DFT results

BaSr2Zr3O9 in P4/mmm / r2SCAN meta-GGA / average volume per atom 14.5 A^3/atom
Pd5Cu5Au2 in C2/m / r2SCAN meta-GGA / interband contribution to ε2 at 3 eV 10 / interband contribution to ε2 at 5 eV 5.5
Ti₃MoC₄ in C2/m, (0 1 0) face, film 7.6 angstroms in thickness / HSE06 hybrid DFT / calculated band gap Eg 0.00 eV
MgRuSi in I4mm / r2SCAN meta-GGA / average volume per atom 14.6 A^3/atom
Ti₅In₃ in P4/mmm / r2SCAN meta-GGA (remark: the magnetic order is undecided) / net magnetization 0.00 Bohr magnetons per atom
Y2Ni4GeP3 in P-4m2 / r2SCAN meta-GGA / volume-normalized absorption cross section of a small nanosphere in water (400–700 nm) 16 μm²/μm³ / volume-normalized absorption cross section of a small nanosphere in water (700–1350 nm) 7.7 μm²/μm³
Pd₂Pt₃Cu in C2/c / r2SCAN meta-GGA / unscreened Drude ħω_p 4.47 eV / smallest principal value of unscreened ħω_p 3.71 eV / −Re(ε)/Im(ε) at a wavelength of 633 nm 1.0 / solar absorptance αs (opaque) 22 % / fraction of daylight transmitted by a 10-nm-thick film 20 % / spectral extent of optical hyperbolicity 0.00 eV
CrF4 in C2/c / r2SCAN+U+rVV10 / average electron effective mass 40.00 m0
amorphous Ge19Sb17Se64 / r2SCAN+rVV10 (remark: a learned potential made the glass; this method failed its lab check; its conductivities tend to be low) / kAF (T = 600 K) 0.141 W m⁻¹ K⁻¹
GaTeSe₂ in P1 / r2SCAN+rVV10 / formation enthalpy -0.35 eV atom⁻¹
BN in F-43m, interstitial H adjacent to Mg replacing B / HSE06 hybrid DFT / binding energy of the complex for Mg_B⁰ + Hᵢ¹⁺ ⇌ (Mg_B-Hᵢ)¹⁺ (positive if bound) 1.21 eV / binding energy of the complex for Mg_B¹⁻ + Hᵢ¹⁺ ⇌ (Mg_B-Hᵢ)⁰ (positive if bound) 1.82 eV / binding energy of the complex for Mg_B¹⁻ + Hᵢ¹⁻ ⇌ (Mg_B-Hᵢ)²⁻ (positive if bound) 0.12 eV
Hf₃Zr₂Sn in Cmmm / r2SCAN meta-GGA / interband contribution to ε2 at 0.5 eV 78 / interband contribution to ε2 at 0.75 eV 63 / interband contribution to ε2 at 1 eV 49 / interband contribution to ε2 at 1.25 eV 38 / interband contribution to ε2 at 1.5 eV 28 / interband contribution to ε2 at 2 eV 16
Rh₅Pt₃ in P4/mmm / r2SCAN meta-GGA / shortest Rh–Rh distance 2.65 Å / shortest Pt–Pt distance 2.72 Å
3R-CuAlO₂ / r2SCAN meta-GGA / lattice dilation term of the bandgap temperature coefficient at 300 K -0.03 meV/K / implicit (lattice dilation) part of the zero-point bandgap correction -35 meV / band gap shift at 300 K due to zero-point and thermal lattice expansion -35 meV
Li₃PSe₄ in Pmn2₁, P = 3 GPa / r2SCAN meta-GGA / static k value 6.5
AgAl₅Se₈ in P-42m, evaluated at temperature T = 300 K / r2SCAN+rVV10 / κ-weighted median phonon group velocity for transport along the least conductive direction 1.2 km/s / κ-weighted median phonon lifetime for transport along the least conductive direction 48 ps
Ga in place of Si at the interface of Al(001) on Si(001), 1.69×10¹⁴ per cm² / r2SCAN meta-GGA (remark: another sort of site lies lower; an idealized interface; this method failed its lab check) / Schottky barrier height change for electrons relative to the clean interface 0.03 eV
C15 ScAl₂, (1 1 0) face, top layer half a layer of Al, then ScAl / r2SCAN meta-GGA / work function φ 4.16 eV
amorphous HfO₂–Re₃Hf interface / r2SCAN with HSE06 band edges (remark: a learned potential made the glass; doubtful) / p-type Schottky barrier 4.09 eV
WPt₄Cu₃ in C2/m, neutral Cu-on-Pt antisite defect, supercell size: 32 atoms / rev-vdW-DF2 / mean density of states in a window of roughly ±0.4 eV centred on EF 0.552 states/eV per atom
TlInS₂ in P6₃/mmc / HSE06 hybrid DFT / calculated min. direct gap 1.92 eV; vs observed: TlInS2 (monoclinic layered, C2/c): smallest direct gap = 2.28 eV (300 K, optical measurements)
1T-HfTe₂ / r2SCAN+D4 / spin polarization of the current (negative for minority spin) 0.00 % / rms electron velocity at the Fermi level 3.23 10⁵ m/s / Drude plasma frequency for E ∥ a 1.08 eV / plasma frequency along the b axis 1.08 eV / plasma frequency for light polarized along c 0.38 eV / minimum plasma frequency over all directions 0.38 eV
Sc₂In₃Ga₃N₈ in Cm, neutral In vacancy (site 2 of 3), 32-atom cell, chemical potentials of the pure elements / AM05 (remark: doubtful: it includes the strain energy of another functional's geometry) / defect formation energy 6.09 eV
Ca₂ZrWO₆ in P2₁/c / r2SCAN+U / electron effective mass at 2° from c* 1.4 m0 / me* at 2° from a 5.6 m0 / me*[010] 8.8 m0
HfZrPt₂ in Amm2 / r2SCAN meta-GGA / absolute value of the nuclear quadrupole coupling constant of zirconium 5.05 MHz / frequency of the uppermost Zr NQR line 1.35 MHz
Au₆Zn₅Ga in Cmmm / r2SCAN meta-GGA / wavelength at the reflectance minimum 460 nm / reflectance at the local minimum of the reflection spectrum 69 %
Mg₂Ga₂S₂Se₃ in P-3m1 / rev-vdW-DF2 / bulk modulus K 40 GPa
alpha-TeO₂ / r2SCAN meta-GGA / high-frequency dielectric constant 5.01 / ionic dielectric constant ε_ion 16.1 / refractive index (RI) 2.24 / birefringence δ 0.141 / reflectance in the transparent region below the gap 0.146 / electronic part of the polarisability (αel) 6.17 Å³ per formula unit; vs observed: electronic permittivity = 5.38 (alpha, tetragonal paratellurite, single crystal, along c, 300 K, FT-IR reflectance), refractive index = 2.35, size of the birefringence = 0.16 (paratellurite, single crystal, at 589 nm)
Fe6Al2O in Fm-3m / DFT (PBEsol) / formation enthalpy -0.28 eV atom⁻¹
RbBF₄ in Pnma, holes / HSE06 with spin–orbit coupling (remark: The holes are so heavy that they may hop rather than move in bands, which the calculation assumes) / (S²σ/τ)_max at T = 300 K 3.5 ×10¹⁰ W/(m K² s) / (S²σ/τ)_max at T = 600 K 3.7 ×10¹⁰ W/(m K² s) / (S²σ/τ)_max at T = 900 K 3.3 ×10¹⁰ W/(m K² s)
Y₂O₂Te in I4/mmm, N replacing O, growth conditions giving the lowest defect formation energy / r2SCAN with HSE06 band edges / defect formation energy at the valence band maximum (q = +1) 1.38 eV
YAgOTe in P4/nmm, evaluated at temperature T = 300 K / r2SCAN meta-GGA / lattice component of thermal conductivity (κl) 1.7 W m⁻¹ K⁻¹ / isotope-pure lattice thermal conductivity (LTC) 1.7 W m⁻¹ K⁻¹ / phonon thermal conductivity κph in grains of size 100 nm 1.6 W m⁻¹ K⁻¹ / thermal diffusivity of the lattice 0.92 mm²/s / volumetric heat capacity at constant volume 1.85 MJ/(m³ K) / heat-capacity-weighted mean anharmonic linewidth relative to frequency (%) 6.7